Computed values

Calculations on CaCu4P2 in R-3m with vdW-DF3-opt2 yield a cell volume per atom of 14.6 Å³ per atom. With r²SCAN+rVV10, we obtain for KIn2AcBr6 in R3, No. 146 a cell volume per atom of 38.5 Å³ per atom. Calculations on a random mixed crystal of CaVxFe1−xO3 (x = 0.5) in Pnma, No. 62 with r²SCAN+U yield a cell volume per atom of 11.2 Å³ per atom. With r²SCAN, we obtain for tungsten aluminum boride MAB phase a cell volume per atom of 11.5 Å³ per atom. Calculations on Li3MnFeO6 in C2, No. 5 with r²SCAN+U yield a cell volume per atom of 9.0 Å³ per atom. With GGA-PBEsol, we obtain for Mn3Sb in Cmcm, No. 63 (remark: doubtful: it relaxed to a cell whose proportions differ from the given one's by over 8%) a cell volume per atom of 14.0 Å³ per atom. With r²SCAN, we obtain for MgPt3Ga3 in R-3, No. 148 a cell volume per atom of 16.3 Å³ per atom. With MACE-MPA-0 (machine-learned potential), we obtain for MgSn5 in P-6m2, No. 187 a cell volume per atom of 26.6 Å³ per atom. With r²SCAN, we obtain for ScWB3 in Cmcm, No. 63 a cell volume per atom of 9.9 Å³ per atom. Calculations on Au2AgZn in Pm, No. 6 with LDA yield a cell volume per atom of 15.8 Å³ per atom. With r²SCAN+U, we obtain for NaMnVF7 in Cc, No. 9 a cell volume per atom of 15.3 Å³ per atom. Calculations on In2AsPS6 in Pmmm, No. 47 with r²SCAN yield a cell volume per atom of 25.5 Å³ per atom. With r²SCAN, we obtain for ScPd2ZnAl2 in P-3m1, No. 164 a cell volume per atom of 16.0 Å³ per atom. With SG4, we obtain for Zr4Si3GeTe2Se2 in Fmm2, No. 42 (remark: doubtful: it relaxed to a cell whose proportions differ from the given one's by over 8%) a cell volume per atom of 19.4 Å³ per atom. With r²SCAN, we obtain for Fe7Sn in I4/mmm, No. 139 a cell volume per atom of 12.8 Å³ per atom. Calculations on CuBe2AlTe4 in I-42m, No. 121 with r²SCAN+rVV10 yield a cell volume per atom of 24.8 Å³ per atom. With r²SCAN, we obtain for Ca2AuAg in P4/mmm, No. 123 a cell volume per atom of 24.2 Å³ per atom. Calculations on NbNi2 in P63/mmc, No. 194 (ε_biax = -3% in the (0001) plane) with r²SCAN yield a cell volume per atom of 12.2 Å³ per atom. Calculations on Sr5Mg4 in C2/m with r²SCAN yield a cell volume per atom of 41.9 Å³ per atom. With r²SCAN-L, we obtain for fluorite-type AuIn2 (ε_biax = +0.5% in the (110) plane) a cell volume per atom of 24.8 Å³ per atom. When unstrained AuIn2 (Fm-3m) is measured, the volume is 22.91 Å³/atom (diffraction). With HISS, we obtain for α2-trititanium aluminide a cell volume per atom of 16.3 Å³ per atom. When Ti3Al (P63/mmc) is measured, the volume is 16.72 Å³/atom (300 K, diffraction). Calculations on TiSn3S8 in R-3m with BLYP yield a cell volume per atom of 26.0 Å³ per atom. With HSE06+D3, we obtain for C16H28CuN2O2 in C2/c, No. 15 a cell volume per atom of 8.7 Å³ per atom. In the lab, it shows a volume of 9.14 Å³/atom (173 K, diffraction). Calculations on Sr4Zn3Sb8 in I-42m with r²SCAN+rVV10 yield a cell volume per atom of 28.8 Å³ per atom. With GGA-PBEsol, we obtain for IrSn2 in Fm-3m a cell volume per atom of 21.3 Å³ per atom. In experiments on IrSn2 (Fm-3m), the volume is 21.22 Å³/atom (diffraction). Calculations on Zr5W in C2/m, No. 12 with BEEF-vdW yield a cell volume per atom of 21.9 Å³ per atom. Calculations on Ti4PdSi in P4/mcc, No. 124 with r²SCAN yield a cell volume per atom of 16.3 Å³ per atom. Calculations on Y2CuZn5 in Cmcm, No. 63 with r²SCAN yield a cell volume per atom of 18.2 Å³ per atom. With rev-vdW-DF2, we obtain for B2 PdAl a cell volume per atom of 14.3 Å³ per atom. With r²SCAN, we obtain for β-MoGe2 in I4/mmm a cell volume per atom of 15.0 Å³ per atom. As measured, MoGe2 (Pnma) has a volume of 15.65 Å³/atom (diffraction). Calculations on CaPbTeBr2 in P2/m, No. 10 with optB88-vdW yield a cell volume per atom of 34.5 Å³ per atom. Calculations on TaNb6WC4 in P3m1, No. 156 (external pressure of 2 GPa) with r²SCAN yield a cell volume per atom of 13.7 Å³ per atom.